- MoSeBr [No. 216]: HSE06+D3 calculated energy gap 1.78 eV
- LiBeH6B [No. 5]: DFT-HSE06 calculated energy gap 5.72 eV
- β-MoB, at 10 GPa: rSCAN calculated energy gap 0.00 eV [observed: MoB (β, Cmcm) at ambient pressure: band gap 0 eV (metallic, no gap)]
- ordered PbS0.5Se0.5 [No. 166]: GW (G0W0 from PBEsol) calculated energy gap 0.61 eV [observed: PbS0.5Se0.5 (alloy, Fm-3m): band gap 0.33 eV (300 K)]